We ran r²SCAN on cubic perovskite BaNbO3 (Pm-3m, No. 221) and found that its maximum phonon energy is 84 meV.
When SrSnS2 (P2_1/c, No. 14) is calculated with r2SCAN+SOC, the relaxation-time-normalized electrical conductivity of the undoped crystal along its most conductive axis at 900 K is 0.00088 ×10¹⁸ per Ω m s, the undoped conductivity-to-relaxation-time ratio in the second most conductive principal direction at 900 K is 0.00034 ×10¹⁸ per Ω m s and the undoped σ/τ along the least conducting axis at 900 K is 0.00031 ×10¹⁸ per Ω m s.
We ran r2SCAN+rVV10 on HfZrC (P3m1) and found that its N(E) within ~0.2 eV of E_F is 0.610 states/eV per atom, its mean Fermi velocity ⟨v_F⟩ is 3.404 10⁵ m/s, its intraband plasma frequency ω_p (isotropic average) is 3.651 eV, its bare in-plane plasma frequency ω_p,ab is 4.106 eV, its ω_p ∥ c is 2.503 eV and its bulk resistivity × MFP, directional mean is 16.05 10⁻¹⁶ Ω m².
When Ag2GeSiTe4 (Aem2, No. 39) is calculated with HSEsol, the theoretical E_g is 0.70 eV.
When YbGeF7 (P2_1, No. 4) is calculated with HSE, the theoretical min. direct gap is 6.27 eV.
We ran r²SCAN on AgCuSbS4 (Imma, No. 74) and found that its theoretical E_g is 0.00 eV.
We ran r²SCAN on lanthanum niobate (P2/c, No. 13) and found that its highest phonon frequency ω_max is 823 cm⁻¹, its frequency of the highest longitudinal optical (LO) mode at the Γ point is 823 cm⁻¹, its average phonon frequency is 343 cm⁻¹, its Debye temperature θ_D from the average phonon frequency is 658 K, its width of the widest forbidden frequency range between phonon bands is 0 cm⁻¹ and its ZPE is 63.8 meV/atom.
In the lab, FeCo2Ga (Fm-3m) at ambient pressure shows a band gap of 0 eV (metallic, no gap). We ran LDA on Heusler FeCo2Ga (6 GPa) and found that its theoretical E_g is 0.00 eV.
We ran HSE06+BSE on hafnon (hafnium silicate) (-1% uniaxial strain parallel to [001]) (remark: doubtful: the k-points may have missed a band edge, or a crossing of bands) and found that its binding energy of the lowest Q = 0 exciton is 1.077 eV.
When Li2NiMn2AlO8 (P2_12_12_1, No. 19) is calculated with r2SCAN+U, the net magnetization is 0.00 Bohr magnetons per atom.
We ran r2SCAN+U on BaLa3Ti4O12 (P1, No. 1) and found that its modulus of rigidity (G) is 76.8 GPa, its Young's modulus is 200 GPa, its Poisson's ratio ν is 0.30, its calculated density is 6.14 g/cc, its inverse volume compressibility is 164 GPa and its elastic anisotropy (universal index) is 0.13.
We ran r²SCAN on BaPb3O4 (P-62c, No. 190) and found that its formation energy from the elements is -1.68 eV atom⁻¹.
When ScSnGe2 (Cmcm, No. 63) is calculated with GGA-PBEsol (remark: doubtful: the cell and its end members may not have kept one structure), the mixing energy relative to ScGe3 and ScSn3 in the P63/mmc structure is 12.48 meV/atom.
When K2SrPbI6 (Fm-3m, No. 225) is calculated with MS-B86bl, the harmonic mean of the directional hole effective masses is 0.929 m₀.
We ran r2SCAN+rVV10 on SrH2Cl2 (C2/m, No. 12) and found that its electric field gradient V_zz at Sr is 5.05 ×10²¹ V/m², its asymmetry parameter of the electric field gradient at Sr is 0.01, its modulus of the strontium nuclear quadrupole coupling e²Qq/h is 37.3 MHz, its highest Sr NQR frequency is 6.21 MHz, its electric field gradient V_zz at H is 3.24 ×10²¹ V/m² and its asymmetry parameter of the electric field gradient at H is 0.01.
We ran r2SCAN+rVV10 with HSE06 band edges on the NdSe(100) [Fm-3m]/CdS(100) [F-43m] interface (remark: this method failed a lab check: a barrier's change between two metals on one substrate; 4f levels left out) and found that its Schottky barrier Φ_n is 0.60 eV and its Schottky barrier Φ_p is 1.51 eV.